{"formula": "Sc2RuGe2", "sg": "No. 71", "xc": "DFT-r2SCAN", "computed band gap [eV]": 0.00}
{"formula": "magnesium metagermanate", "sg": "No. 11", "xc": "rVV10", "remark": "without LO-TO splitting", "top optical phonon [cm-1]": 817, "measured": "MgGeO3 (R-3): highest zone-centre phonon = 719 cm⁻¹ (powder, 293 K, Raman spectroscopy)"}